Simulation summary

Cu<sub>4</sub>Zn<sub>4</sub>Al (space group I4/mmm) by r²SCAN => average volume per atom 12.8 Å³ per atom
Ca2ZnAs2 (space group Pm) by r²SCAN => average volume per atom 23.2 Å³ per atom
IrPt<sub>4</sub>Zn<sub>5</sub> (space group P4/mmm) by r²SCAN => average volume per atom 14.1 Å³ per atom
ordered CoGa<sub>0.75</sub>Al<sub>0.25</sub> (space group R-3m), at 6 GPa by r²SCAN => average volume per atom 11.1 Å³ per atom
gray Se by rev-vdW-DF2 => average volume per atom 25.2 Å³ per atom; vs observed: volume = 26.10 Å³/atom (diffraction)
Hf<sub>5</sub>CoZn<sub>4</sub> (space group P4/mmm) by r²SCAN => average volume per atom 17.3 Å³ per atom
AuAgF<sub>6</sub> (space group P312) by SevenNet-0 (machine-learned potential) => average volume per atom 15.0 Å³ per atom
AlCrV2O8 (space group C2/m) by r2SCAN+U => average volume per atom 11.4 Å³ per atom
Zr<sub>4</sub>Ti<sub>4</sub>Si<sub>3</sub>Ge (space group I4mm) by PBEsol => average volume per atom 17.3 Å³ per atom
MoPtGe (space group Pnma) by HSE06 => average volume per atom 15.0 Å³ per atom
RbPbCuCl<sub>6</sub> (space group C2) by r2SCAN+rVV10 => average volume per atom 30.0 Å³ per atom
CsCl-type ZrCo by BEEF-vdW => average volume per atom 16.5 Å³ per atom; vs observed: volume = 16.29 Å³/atom (diffraction)
Ag<sub>2</sub>ZnGeSeS<sub>3</sub> (space group Cm) by r²SCAN => average volume per atom 22.2 Å³ per atom
HfZrVS<sub>6</sub> (space group R3) by r2SCAN+D3(BJ) => average volume per atom 20.7 Å³ per atom
CuUI<sub>6</sub> (space group C2) by r2SCAN+U+rVV10 => average volume per atom 39.0 Å³ per atom
ordered GaTe<sub>0.5</sub>S<sub>0.5</sub> (space group P6<sub>3</sub>mc), at 4 GPa by HSE06+D3 => average volume per atom 23.5 Å³ per atom
GdZr7O15F (space group P1) by r²SCAN => average volume per atom 12.2 Å³ per atom
N<sub>2</sub>SeS<sub>2</sub>O<sub>2</sub> (space group C2/c) by r2SCAN+D3(BJ) => average volume per atom 17.4 Å³ per atom
Zr3C2P (space group P63/mmc) by r²SCAN => average volume per atom 14.9 Å³ per atom
Ca<sub>8</sub>Ag<sub>2</sub>Sn (space group C2/m) by r²SCAN => average volume per atom 33.0 Å³ per atom
Ce(IO<sub>3</sub>)<sub>3</sub> (space group P2<sub>1</sub>/c) by r²SCAN => average volume per atom 15.8 Å³ per atom; vs observed: volume = 15.64 Å³/atom (290 K, diffraction)
KO (space group Cmce) by PET-MAD-S 1.6+D3(BJ) (machine-learned potential) => average volume per atom 18.3 Å³ per atom; vs observed: volume = 19.10 Å³/atom (diffraction)
CdHg<sub>6</sub>SeS<sub>6</sub> (space group Imm2) by HSE06 => average volume per atom 26.4 Å³ per atom
Cd<sub>2</sub>SnS<sub>2</sub>Te (space group P-3m1) by r²SCAN => average volume per atom 24.3 Å³ per atom
NbSn<sub>2</sub>SSe<sub>5</sub> (space group P3m1) by rev-vdW-DF2 => average volume per atom 24.1 Å³ per atom
C40 NbSi<sub>2</sub> (space group P6<sub>2</sub>22) by r2SCAN+D4 => average volume per atom 14.4 Å³ per atom; vs observed: volume = 14.60 Å³/atom (diffraction)
Mo2Al (space group I4/mmm) by LDA => average volume per atom 14.9 Å³ per atom
Gd2GeB2O8 (space group Pbcn) by r²SCAN => average volume per atom 10.7 Å³ per atom; vs observed: volume = 10.67 Å³/atom (293 K, diffraction)
La2TbScO6 (space group P21/c), no spin by r2SCAN+U => average volume per atom 14.4 Å³ per atom
LaScHfO<sub>5</sub> (space group Pbam) by r²SCAN => average volume per atom 13.8 Å³ per atom
AlN (space group F-43m) by SCAN+rVV10 => average volume per atom 10.4 Å³ per atom; vs observed: AlN (P63mc): volume = 10.43 Å³/atom (diffraction)
PdSe<sub>2</sub>Br<sub>6</sub> (space group P-1) by SevenNet-0+D3(BJ) (machine-learned potential) (remark: doubtful: it relaxed to a cell whose proportions differ from the given one's by over 8%) => average volume per atom 30.4 Å³ per atom